{"compound": "CuZn2GaTe4", "space_group": "I-42m", "system": "-1.6% biaxial strain in the (100) plane", "method": "HSE06", "calculated bandgap energy [eV]": 1.7}
{"compound": "Ba3Fe2PtO9", "space_group": "P63mc", "method": "HSE06", "calculated bandgap energy [eV]": 0.9}
{"compound": "russellite BWO", "system": "geometry: r2SCAN", "method": "G0W0@HSE06", "calculated bandgap energy [eV]": 3.9}
{"compound": "CsGaP2", "space_group": "Cmme", "method": "HSE06", "calculated bandgap energy [eV]": 1.0}
{"compound": "Ba2Co2Zn", "space_group": "R-3m", "method": "PBEsol+DMFT", "calculated bandgap energy [eV]": 0.0}
{"compound": "Ag(VO)2(PO4)2", "space_group": "P21/c", "method": "HSE06", "calculated bandgap energy [eV]": 2.1}
{"compound": "Hf4ZrS9Te", "space_group": "P3m1", "system": "biaxially strained by -1% in the (0001) plane", "method": "HSE06+D3(BJ)", "calculated bandgap energy [eV]": 0.0}
{"compound": "Ca3YO4", "space_group": "R-3m", "method": "r2SCAN", "calculated bandgap energy [eV]": 0.0}
{"compound": "(0001) hexagonal niobium disilicide surface", "system": "t_film = 13.1 Å", "method": "r2SCAN", "calculated bandgap energy [eV]": 0.0, "experimental value": "bulk NbSi2 (P6222): band gap = 0 eV (a metal, no gap)"}
{"compound": "PdAgZnAl", "space_group": "P4/nmm", "method": "HSEsol", "calculated bandgap energy [eV]": 0.0}
{"compound": "SiB6As", "space_group": "P-1", "method": "HSE06", "calculated bandgap energy [eV]": 3.4}
{"compound": "C12H24AgI3S6", "space_group": "C2/m", "method": "HSE06", "calculated bandgap energy [eV]": 2.0}
{"compound": "ZrTiTe4", "space_group": "P2/m", "system": "+1% uniaxial strain along [001]", "method": "HSE06+D3(BJ)", "calculated bandgap energy [eV]": 0.0}
{"compound": "AsSF", "space_group": "P21/m", "method": "HSE06", "calculated bandgap energy [eV]": 3.4}
{"compound": "Cr4RhPt", "space_group": "F-43m", "method": "HSE06", "calculated bandgap energy [eV]": 0.0}
{"compound": "SrAl4O7", "space_group": "C2/c", "method": "HSE06", "calculated bandgap energy [eV]": 5.5, "experimental value": "SrAl4O7 (C2/c): optical gap = 5.11 eV (powder, doped with 15% Dy3+, combustion synthesis, UV absorption)"}